Task: estimate the HSE06 result for a random alloy of Lu2Ru0.25Sn1.75O7 [Fd-3m].
Answer: calculated band gap 2.6 eV

Q: What does r2SCAN with spin–orbit coupling give for C24H34Cl2N4NiO4P2S4 [P-1, #2]?
A: The energy separation between the VBM and the split-off band is 0.17 eV, the spin-orbit-induced spin splitting in the valence band is 0.00 meV, the spin-splitting parameter α of the valence band is 0.00 eV Å, the SOC-induced conduction-band spin splitting is 0.00 meV and the conduction-band spin-splitting constant α is 0.00 eV Å.

Task: estimate the r2SCAN result for GaLiSeS [I212121, #24].
Answer: a 5.657 angstrom, unit-cell edge length b 5.787 angstrom, c-axis lattice parameter 10.54 angstrom, crystallographic density Dx 3.612 g/cm^3 and mean NN distance 2.360 angstrom

Task: estimate the r2SCAN result for Y2ThSi12O4 [R-3m].
Answer: bulk modulus B 109 GPa

Task: estimate the GLLB-SC result for CaBa2Te3 [P-3m1, #164].
Answer: electron effective mass m* 0.39 m_e

Task: estimate the r2SCAN+rVV10 result for a-La0.83Zr0.17Ox (remark: a learned potential made the glass; this method failed its lab check; its conductivities tend to be low).
Answer: Allen-Feldman thermal conductivity at 100 K 0.443 W/mK, Allen-Feldman thermal conductivity at 150 K 0.582 W/mK, Allen-Feldman thermal conductivity at 200 K 0.671 W/mK, Allen-Feldman thermal conductivity at 250 K 0.727 W/mK, Allen-Feldman thermal conductivity at 400 K 0.807 W/mK and Allen-Feldman thermal conductivity at 500 K 0.829 W/mK

Task: estimate the r2SCAN result for InAgTeS4 [Imma, #74].
Answer: hole effective mass along the b axis 0.84 m_e, hole mass along the a-axis 2.3 m_e and hole effective mass along the c axis 3.6 m_e

Q: What does r2SCAN+rVV10 give for AgRb2PS4 [P-1, #2] (temp. 300 K)?
A: The κph is 0.50 W/mK, the lattice thermal conductivity κl in the absence of isotopic disorder is 0.50 W/mK, the lattice thermal conductivity of a polycrystal with 100 nm grains is 0.43 W/mK, the thermal diffusivity of the lattice is 0.36 mm²/s, the constant-volume heat capacity is 1.40 MJ/(m³ K) and the anharmonic phonon linewidth as a percentage of phonon frequency (weighted by heat capacity) is 7.2.

Task: estimate the r2SCAN result for LiAlSe2 (lithium aluminum selenide) [Pna21, #33] (remark: signs depend on the cell's orientation).
Answer: ionic contribution to the electro-optic coefficient r42 -0.24 pm/V, ionic contribution to the electro-optic coefficient r51 -0.31 pm/V, ionic contribution to the electro-optic coefficient r23 -0.28 pm/V, ionic contribution to the electro-optic coefficient r13 -0.34 pm/V and ionic contribution to the electro-optic coefficient r33 0.91 pm/V

Q: What does r2SCAN give for Ga6VTi5 [Immm, #71]?
A: The principal EFG component Vzz at the V site is 2.02 ×10²¹ V/m², the V quadrupolar asymmetry parameter ηQ is 0.59, the V quadrupolar coupling constant CQ (absolute value) is 2.54 MHz and the highest ν_NQR(V) is 0.525 MHz.

Task: estimate the HSE06 result for Be on In's site next to a vacancy of P in zinc-blende InP [F-43m].
Answer: association energy for p-type limit, EF = Ev (energy cost of separating the pair) 1.25 eV, association energy for EF = Ev + Eg/2 (energy cost of separating the pair) 0.72 eV, association energy for n-type limit, EF = Ec (energy cost of separating the pair) 0.18 eV and association energy for neutral pair from neutral constituents (energy cost of separating the pair) 1.94 eV

Task: estimate the r2SCAN+rVV10 result for Ba2InAsO [P21/m].
Answer: energy offset between the first and second valence bands 0.40 eV

Q: What does r2SCAN give for Sc2WMn3 [C2/m]?
A: The average volume of scandium atoms by Bader partitioning is 11.6 Å3, the average volume of tungsten atoms by Bader partitioning is 24.8 Å3 and the average volume of manganese atoms by Bader partitioning is 17.5 Å3.

Task: estimate the PBEsol result for a neutral Sn antisite on the Pb site (site 1 of 2) in SnPb3S4 [R-3m, #166] (32-atom supercell, referenced to the pure elements).
Answer: formation energy 0.2 eV

Task: estimate the Boltzmann equation in r2SCAN, with Zn's mass set to 200 result for Ca2ZnO3 [Cmc21] (temperature: 300, mass of: Zn, mass: 200.0).
Answer: average lattice thermal conductivity at 300 K (BTE, r2SCAN) with the atomic mass of one element changed 8.23 W/mK, maximum directional κL at 300 K from the r2SCAN phonon Boltzmann transport equation with one element's mass modified 12.66 W/mK, lowest directional κL at 300 K (r2SCAN, phonon BTE, mass of one element altered) 5.93 W/mK, κL,max/κL,min at 300 K (r²SCAN, BTE, mass of one element modified) 2.14, κ_lat (avg., isotopically pure, 300 K, r2SCAN-BTE, mass of one element modified) 8.55 W/mK and mean relative phonon linewidth at 300 K (BTE, r2SCAN, one element's mass changed) 2.19 %

Q: What does r2SCAN give for Pa3Cs4Ge4O17 [C2/m, #12]?
A: The closest Ge–O contact distance is 1.74 angstrom, the closest Pa–O contact distance is 2.13 angstrom and the closest Cs–O contact distance is 3.01 angstrom.

Task: estimate the HSE06 result for Ag3PO4 (silver phosphate) [I-42m, #121].
Answer: calculated direct band gap 2.375 eV

Q: What does r2SCAN give for Mo5Ge3 [I4/mcm, #140]?
A: The dν/dP of the highest-wavenumber mode is 2.8 cm-1/GPa, the mode Grüneisen parameter of the highest-frequency phonon is 2.01, the lowest Grüneisen parameter among modes from 50 cm-1 upward is 1.3 and the bulk modulus of elasticity is 230 GPa.

Q: What does LDA give for InPdCuY [F-43m, #216]?
A: The volume is 18 Å³/atom.

Experiment gives Cs2SnO12H6 (P-3) a volume of 12.02 Å³/atom (150 K, diffraction).
Q: What does r2SCAN+rVV10 give for Cs2SnO12H6 [P-3]?
A: The volume is 12 Å³/atom.

Q: What does r2SCAN give for MoEuO4Cl [P-1, #2]?
A: The conduction-band effective mass at 10° from [111] is 13 m_e, the conduction-band effective mass at 4° from [01−1] is 29 m_e and the electron effective mass at 15° from the normal to the bc plane is 33 m_e.

Q: What does r2SCAN+U give for A-site-ordered perovskite Fe4Cu3SmO12 (remark: 4f levels left out)?
A: The E_hull is 28 meV atom⁻¹, the crystallographic density Dx is 6.23 g/cm^3 and the net moment of the non-4f electrons is 0.00 μB per formula unit.

Task: estimate the r2SCAN result for BiSc7 [Fm-3m, #225].
Answer: lightness (L*) 77, a* coordinate in CIELAB color space 0.00, b* value 3 and C* (CIELAB color) 3

Q: What does r2SCAN+rVV10 give for C24H24N2O8 [P-1, #2]?
A: The 45 component of the elastic stiffness tensor in Voigt notation is -1.3 GPa, the 46 component of the elastic stiffness tensor in Voigt notation is -0.8 GPa and the 56 component of the elastic stiffness tensor in Voigt notation is -0.4 GPa.

Task: estimate the r2SCAN result for BaY2F8 (BYF) [C2/m, #12].
Answer: average Ba vibrational frequency ωav 98 cm-1, average Y vibrational frequency ωav 204 cm-1 and average F vibrational frequency ωav 277 cm-1

Task: estimate the r2SCAN result for V4SrRb2O12 [P4/nbm, #125].
Answer: bulk modulus B 44 GPa

Q: What does r2SCAN with HSE06 band edges give for a Se interstitial in TbLiSe2 [R-3m, #166] (remark: further charges may be stable)?
A: The zero-phonon line energy E_ZPL for capture of an electron by the defect with charge +2 is 1.84 eV, the lattice relaxation energy for electron capture by the +2 charge state is 1.06 eV, the avg. phonon energy (e⁻ capture at q = +2) is 19 meV, the configuration-coordinate crossing-point barrier for electron capture by the +2 charge state is 0.15 eV, the peak emission energy Eem for electron capture at charge +2 (if radiative) is 0.79 eV and the FWHM at 300 K of the luminescence from electron capture by a centre of charge +2 is 0.56 eV.

Task: estimate the r2SCAN+rVV10 result for PtAgBi6 [R-3].
Answer: absorption cross section per particle volume (C_abs/V) for a small sphere immersed in water, 400 to 700 nm 12 μm²/μm³ and absorption cross section per particle volume (C_abs/V) for a small sphere immersed in water, 700 to 1350 nm 2.5 μm²/μm³

Q: What does r2SCAN+D4 give for SrCu2O2 [I41/amd] (-0.8% uniaxial strain along [110])?
A: The lowest zone-center optical phonon frequency (negative if imaginary) is 55.28 cm-1 and the orientationally averaged refractive index in the long-wavelength limit is 2.368.

Task: estimate the PBEsol result for Zn3HfMg2 [P4/mmm, #123].
Answer: heat of formation -0.1 eV atom⁻¹

Q: What does r2SCAN give for the 193Ir Mössbauer spectrum of BaMgIrAl2 [P4/mmm]?
A: The isomer shift at Ir nuclei with respect to a metallic Ir absorber is 0.72 mm/s.

Q: What does Boltzmann equation in PET-OMat, on a structure that the potential relaxed and DFT didn't give for CaV2O5 [Pmmn] (temperature: 300)?
A: The off-diagonal share of the lattice thermal conductivity at 300 K in an MLIP-based BTE calculation is 7.73 %, the relative contribution of four-phonon processes to the scattering of heat-carrying modes at 300 K, from the Boltzmann transport equation with a machine-learned potential is 10.8 %, the MLIP-BTE mean free path Λ50 at 50% thermal conductivity accumulation at 300 K is 6.4 nm, the κph(300 K) along a from Boltzmann transport with a machine-learned force field is 4.04 W/mK, the MLIP-BTE κl ∥ b at 300 K is 4.99 W/mK and the c-axis lattice thermal conductivity at 300 K from the Boltzmann transport equation with a machine-learned potential is 2.64 W/mK.